Simulation summary

orthorhombic V<sub>2</sub>MnGa (space group Ama2, orthorhombic)
functional: AM05
remark: doubtful: it includes the strain energy of another functional's geometry
formation energy: -0.29 eV per atom

tetragonal CaNi<sub>2</sub>Sn<sub>2</sub> (space group I4/mmm, tetragonal)
functional: r²SCAN
formation energy: -0.36 eV per atom

CuB2SiO6 (space group #148)
functional: r²SCAN
formation energy: -2.25 eV per atom

orthorhombic Zr<sub>3</sub>NiIr<sub>2</sub>Ga<sub>2</sub>Al (space group Amm2, orthorhombic)
functional: r²SCAN
formation energy: -0.88 eV per atom

monoclinic Ba<sub>4</sub>ZnCuF<sub>12</sub> (space group C2/m, monoclinic)
functional: GGA-PBEsol
formation energy: -3.20 eV per atom

tetragonal SrHg<sub>2</sub>In<sub>2</sub> (space group I4/mmm, tetragonal)
functional: r²SCAN
formation energy: -0.43 eV per atom

rhombohedral InAlO<sub>3</sub> (space group R-3, rhombohedral)
functional: r²SCAN
formation energy: -2.52 eV per atom

K3Cu3Th2S7 (space group Cmcm)
functional: GGA-PBE
formation energy: -1.33 eV per atom

Sr8As5H (space group I-4)
functional: r²SCAN+rVV10
formation energy: -1.26 eV per atom

HfZrO<sub>4</sub> (space group I4<sub>1</sub>md, tetragonal)
functional: r²SCAN
formation energy: -3.72 eV per atom

NbVSi (space group Pnma)
functional: r²SCAN
formation energy: -0.71 eV per atom

SiS2 (space group Pna21)
functional: r²SCAN
formation energy: -0.71 eV per atom
measured: SiS2 (Ibam): formation enthalpy = -250.6 kJ/mol (298 K)

monoclinic PdSn<sub>2</sub>Cl<sub>6</sub> (space group P2<sub>1</sub>/c, monoclinic)
functional: r²SCAN+rVV10
formation energy: -1.05 eV per atom

rhombohedral ZrSn<sub>2</sub>Se<sub>6</sub> (space group R-3, rhombohedral)
functional: r²SCAN
remark: doubtful: it includes the strain energy of another functional's geometry
formation energy: -0.75 eV per atom

rhombohedral Sr<sub>2</sub>CaPdPt<sub>8</sub> (space group R-3m, rhombohedral)
functional: r²SCAN
formation energy: -0.74 eV per atom

CsCl-type FeAl
functional: GGA-PBEsol
formation energy: -0.33 eV per atom
measured: formation enthalpy = -50 kJ/mol (thermochemical measurement)

Mo<sub>0.743</sub>W<sub>0.257</sub>Se<sub>2</sub> (space group R3m, rhombohedral), random substitutional alloy
functional: r²SCAN+rVV10
formation energy: -0.72 eV per atom

Ge2Pb7C3 (space group Cm)
functional: GGA-PBEsol
formation energy: 0.75 eV per atom

RuCo2NiPtAl5 (space group Amm2)
functional: MACE-MPA-0 (machine-learned potential)
formation energy: -0.70 eV per atom

La<sub>0.125</sub>Bi<sub>0.875</sub>VO<sub>4</sub> (space group I4<sub>1</sub>/amd, tetragonal), random substitutional alloy
functional: r²SCAN
formation energy: -2.26 eV per atom

monoclinic Sr<sub>4</sub>ScMoO<sub>8</sub> (space group P2/m, monoclinic)
functional: r²SCAN+U
formation energy: -3.09 eV per atom

Ba5ZnI4 (space group I4/m)
functional: r²SCAN+rVV10
formation energy: -1.31 eV per atom

hexagonal ZrCoSn (space group P-62m, hexagonal)
functional: r²SCAN
formation energy: -0.44 eV per atom

tetragonal Ta<sub>2</sub>Rh<sub>2</sub>In (space group I4/mmm, tetragonal)
functional: HSE
formation energy: -0.61 eV per atom